Simulation summary

Within r²SCAN, NaAgO (I4/mmm) is found to have an E_f of -0.90 eV/atom. Within r²SCAN, Ti2MnFe (P4/mmm) is found to have an electronic density of states at the Fermi level N(EF) of 0.82 per eV per atom. TlSrMnBr6 (P-3) was studied in r2SCAN+U+rVV10, where its computed direct gap Eg^dir equals 0.75 eV and its computed band gap in the presence of spin-orbit coupling equals 0.67 eV. alpha-Fe2O3 (R-3c) was studied in rev-vdW-DF2, where its elastic constant C33 equals 268 GPa, its elastic constant C44 equals 69.0 GPa and its elastic constant C66 equals 77.5 GPa. As measured, it has a C33 of 299.2 GPa (single crystal, 298 K, ultrasonic), a C44 of 85 GPa (α, 300 K) and a C66 of 93.5 GPa (hematite, single crystal). TiGeSb (P4/nmm) was studied in PBEsol + spin-orbit coupling, where its unscreened plasma energy ħω_pl equals 3.9 eV, its rms Fermi velocity equals 0.50 ×10⁶ m/s, its DOS at EF summed over both spin channels equals 0.43 per eV per atom, its electron-phonon interaction constant λel-ph equals 0.29, its electron-phonon coupling parameter for transport equals 0.31 and its phonon energy at 50% of the integrated transport EPC strength λtr equals 22 meV. Within r2SCAN with HSE06 band edges, a Si-on-Al substitution (Si_Al) in CA2 (C2/c) (Wyckoff position 8f (0.16, 0.09, 0.8)) (remark: further charges may be stable) is found to have a (+/-) defect level above the top of the valence band of 5.66 eV and a (+/-) defect level below the bottom of the conduction band of 0.17 eV. MgZr3Au2NiAl2 (Amm2) was studied in GGA-PBEsol, where its incompressibility equals 133 GPa. Within r²SCAN, SrCaSi4 (I-4m2) is found to have an electronic density of states at the Fermi level N(EF) of 0.26 per eV per atom. ScAlN2 (P3m1) (at 5 gigapascals) was studied in GW (G₀W₀@HSE06), where its computed lowest direct bandgap equals 5.055 eV. Ti2AuZn (Pmmm) was studied in r²SCAN, where its interband ε2 at 3 eV equals 12 and its interband ε2 at 5 eV equals 7.3. RuCuAl3 (I4mm) was studied in GGA-PBEsol, where its min. optical phonon freq. at Γ (imag. as negative) equals 139.3 cm^-1. Within r2SCAN+D4, AgTe5 (Cmcm) is found to have an interlayer slip barrier per unit area of 7.85 meV Å⁻². Hf2NiPd3 (P4mm) was studied in r²SCAN, where its Hf 5d contribution to N(EF) in states per eV per Hf atom equals 0.90, its Ni 3d contribution to N(EF) in states per eV per Ni atom equals 0.49 and its Pd 4d contribution to N(EF) in states per eV per Pd atom equals 0.17. Within r2SCAN+rVV10 with HSE06 band edges, a F-on-Te substitution (F_Te) in HgZnTe2 (P-4m2) (under the most favorable growth conditions for the defect) is found to have a formation energy E_f of the defect with charge +1 for a Fermi level at the top of the valence band of 0.93 eV, a formation energy E_f of the defect with charge -1 for a Fermi level at the top of the valence band of 1.90 eV, a formation energy E_f of the defect with charge -2 for a Fermi level at the top of the valence band of 3.46 eV and a formation energy E_f of the defect with charge -3 for a Fermi level at the top of the valence band of 4.27 eV. N on Se's site in Sr2Bi2O2Se3 (C2/m) (site 2a at 0 0 0) was studied in r2SCAN with HSE06 band edges, where its (+/-) defect level below the bottom of the conduction band equals 1.56 eV. Within r2SCAN+rVV10, CsYZnSe3 (Cmcm) is found to have a me* along a of 0.28 m0, an electron mass parallel to the c-axis of 1.3 m0 and a me* along b of 2.4 m0.